At the hybrid DFT (HSE06) level, Al-site Cd (Cd_Al) in AlZnAsS (R3m, No. 160) (1 in every 16 substituted) (remark: doubtful: the k-mesh, or the interpolation on it, may be too coarse) shows a calculated max. energy gap near EF of 1.661 eV, a net magnetic moment of the simulation cell (spin only) of 1 μ_B and a largest atomic spin magnetic moment of 0.088 μ_B.
At the EV93 level, a neutral vacant In site (Vac_In) (site 5 of 5) in ordered InP0.8Sb0.2 (Cm, No. 8) (30-atom supercell) shows a calculated max. energy gap near EF of 0.759 eV and a calculated HOMO-LUMO energy gap ΔEHL of 0.000 eV.
According to DFT (LDA), a neutral vacant Bi site (Vac_Bi) in NaGeBiTe3 (P3m1, No. 156) (24-atom supercell) has a calculated max. energy gap near EF of 0.726 eV and a calculated HOMO-LUMO energy gap ΔEHL of 0.000 eV.
As measured, undoped PbS (Fm-3m) has a band gap of 0.41 eV (powder, diffuse reflectance). According to DFT (r2SCAN), Pb-site Sn (Sn_Pb) in B1 lead monosulfide (x_Sn = 12.5%) (remark: doubtful: the cell, or its vacuum, may be too small for this result) has a calculated max. energy gap near EF of 0.208 eV and a calculated HOMO-LUMO energy gap ΔEHL of 0.208 eV.